Task: estimate the r2SCAN with HSE06 band edges result for O on C's site in 3C-SiC in F-43m (in the growth that favours it most) (remark: further charges may be stable).
Answer: E_form (EF at midgap) 1.55 eV

Q: What does r²SCAN give for Hf₃Sc₅ in Pmm2, #25?
A: The shortest Hf–Hf distance is 3.15 Å, the Sc–Hf nearest-neighbor distance is 3.15 Å and the shortest Sc–Sc distance is 3.19 Å.

Task: estimate the r²SCAN result for a self-localized electron in SnSrO₃ in Imma, #74 (remark: The perfect crystal gains by a distortion that a defect or a carrier set off in another calculation, so it is probably unstable at 0 K, and these numbers are for the undistorted form; no self-trapped carrier was found).
Answer: polaron binding energy 0.00 eV

Q: What does r2SCAN+rVV10 give for UBa₂Li₃Se₆ in C2/m, #12?
A: The Li–Se nearest-neighbor distance is 2.57 Å, the U–Se nearest-neighbor distance is 2.75 Å and the Ba–Se nearest-neighbor distance is 3.21 Å.

Q: What does MACE-MPA-0 (machine-learned potential) give for CoLaGeN in P4/nmm, #129?
A: The atomic volume is 15.9 Å3/atom.

Q: What does HSEsol give for B2 CoAl in Pm-3m (+3% shear strain between [001] and [110])?
A: The lowest q = 0 optical phonon frequency ν_opt (minus sign if imaginary) is 327.9 cm^-1.

Q: What does r²SCAN give for Cs4Ag2AsP in Amm2?
A: The calculated energy band gap is 1.25 eV.

Task: estimate the r²SCAN result for the (112) surface of PrIr2Si2 in P4/nmm.
Answer: γ_surf 1.62 J m⁻²

Q: What does r²SCAN give for Al₃Zn₇ in C2/m, #12?
A: The real permittivity ε′ at 633 nm is -25 and the dielectric loss factor ε″ at 633 nm wavelength is 7.6.

Task: estimate the r2SCAN+rVV10 result for Ag₃AsSe₄(010) in Pmn2₁, #31.
Answer: γ_surf 0.27 J m⁻²

Q: What does r²SCAN give for Ga₂AuAgO₄ in P6̄m2, #187 (remark: without LO-TO splitting)?
A: The ω_max(Γ) is 704 cm^-1.

Q: What does OFR2 give for Co₄RhV in F4̄3m, #216 (remark: doubtful: it includes the strain energy of another functional's geometry)?
A: The E_f is -0.05 eV per atom.

In the lab, the (10-10) surface of ZnO (P63mc) shows a surface electron affinity of 4.6 eV (single crystal, (10-10) face, sputtered and annealed, extrapolated to time zero after annealing, ARUPS) and a surface ionisation energy of 7.82 eV ((10-10) face).
Q: What does r²SCAN give for the (10-10) surface of wurtzite ZnO in P63mc?
A: The depth of the conduction band minimum below the vacuum level in semilocal DFT is 4.93 eV and the surface semilocal ionization energy is 6.17 eV.

Task: estimate the r2SCAN+rVV10 result for C22H20N2O8 in P-1.
Answer: me* 5.00 m_e

Task: estimate the r2SCAN with spin–orbit coupling result for holes in KC3O4N3 in C2/m (remark: The undoped crystal's own electrons and holes change the coefficient by 10 μV/K or more up to 10¹⁸ per cm³ at 900 K, and the second set's often at heavier doping and lower temperature too. Those values hang on the gap, and on giving electrons and holes the same relaxation time. r2SCAN usually makes a gap too narrow. HSE06 gives these bands a gap of 1.61 eV).
Answer: 600 K Seebeck coefficient when doped to 1e+18 carriers per cubic centimeter 619 μV K⁻¹, 600 K Seebeck coefficient when doped to 1e+19 carriers per cubic centimeter 421 μV K⁻¹, 600 K Seebeck coefficient when doped to 1e+20 carriers per cubic centimeter 230 μV K⁻¹ and 600 K Seebeck coefficient when doped to 1e+21 carriers per cubic centimeter 77 μV K⁻¹

Q: What does G0W0 from r2SCAN, with the vacuum from r2SCAN give for GaBaH₅(101̄) in Pmn2₁, #31 (remark: about 0.8 eV less on a face of like energy; a learned potential puts a cut that couldn't be used 0.14 J/m² lower)?
A: The surface EA (G0W0) is 2.62 eV and the G0W0 ionization potential of the most stable surface is 7.93 eV.

Q: What does HSE06 give for hydrogen at an interstitial site (Hᵢ) in marrite (PbAgAsS₃)?
A: The charge-state transition level (+/−) referenced to the VBM is 1.46 eV and the charge-state transition level (+/−) under the CBM is 0.63 eV.

Task: estimate the r2SCAN+rVV10 result for Zn₂Sr₂BaSi₂ in R3̄m, #166.
Answer: ρλ product along the least favorable axis 77.8 ×10⁻¹⁶ Ω m² and spin polarization P of the electric current -2 %

Task: estimate the r²SCAN result for the (100) surface of CuPSe in Pnma (ending in Se over Cu).
Answer: E_vac − EF 4.56 eV

Task: estimate the r2SCAN+rVV10 with HSE06 band edges result for the R3m MoS₂(0001)/Pnma CaSc₂O₄(100) heterojunction.
Answer: ΔEv (MoS₂ relative to CaSc₂O₄) 0.21 eV and ΔEc (MoS₂ relative to CaSc₂O₄) -3.58 eV

Task: estimate the GGA-PBEsol result for TaV2 in Cmcm.
Answer: DOS within ~0.2 eV of EF 1.587 states/eV per atom

Task: estimate the MACE-MPA-0 (machine-learned potential) result for BiNaK₂ in P6₃/mmc, #194 (ε_biax = -3% in the (0001) plane, all other strains zero).
Answer: lowest q = 0 optical phonon frequency ν_opt (minus sign if imaginary) 31.96 cm^-1

Q: What does r²SCAN give for Pd₂Mo(015) in Immm, #71?
A: The γ_surf is 2.35 J m⁻².

Q: What does r²SCAN give for ordered Y₃GeTe₀.₅S₁.₅ in C2/m, #12?
A: The electronic density of states N(EF) with SO coupling is 0.28 per eV per atom.

Task: estimate the r2SCAN+rVV10 result for B2S3 in P21/c.
Answer: ω_max 1045 cm^-1, maximum ωLO(Γ) 1045 cm^-1, ⟨ωph⟩ 427 cm^-1, ΘD from the first moment of the phonon DOS 819 K, largest phonon DOS gap 188 cm^-1 and zero-point energy correction 79.4 meV atom⁻¹

Q: What does r2SCAN+rVV10 with HSE06 band edges give for a cobalt dopant on a hafnium site (Co_{Hf}) in HfAgCsTe₃ in P2₁/m, #11 (remark: further charges may be stable)?
A: The number of unpaired electrons (q = 0) is 1 and the number of unpaired electrons (q = -2) is 3.

Task: estimate the r²SCAN result for phosphorus at an interstitial site (Pᵢ) in Ir₃Si₂ in P3̄m1, #164 (remark: with one Si atom pushed out of its site, with the framework broken).
Answer: interstitial phosphorus binding energy -1.55 eV

Q: What does r²SCAN give for Ni₅Ge₂ in Cccm, #66?
A: The N(EF) is 0.65 per eV per atom.

Q: What does r2SCAN+rVV10 give for I4₁/amd ZrSiO₄(110) deposited on Im3̄m Fe(110) (remark: an idealized interface; this method failed its lab check)?
A: The inverse interface capacitance (electronic and ionic response) is 0.1 m²/F and the excess equivalent oxide thickness Δteq with ions relaxed in the field is 0.0 Å.

Q: What does r²SCAN give for InNbTi₂ in Cmcm, #63?
A: The magnitude of the Nb quadrupole coupling constant is 18.7 MHz, the frequency of the uppermost Nb NQR line is 3.07 MHz, the Vzz at the In nucleus is 2.59 ×10²¹ V/m², the η of the EFG at In is 0.37, the magnitude of the In quadrupole coupling constant is 48.3 MHz and the frequency of the uppermost In NQR line is 7.96 MHz.

Experimentally, GaTe (C2/m) has a volume of 29.94 Å³/atom (diffraction).
Q: What does r2SCAN+rVV10 give for monoclinic GaTe?
A: The atomic volume is 30.4 Å3/atom.

Q: What does MACE-MPA-0 (machine-learned potential) give for Cs2CdGeO4 in I-4?
A: The E_f is -1.68 eV per atom.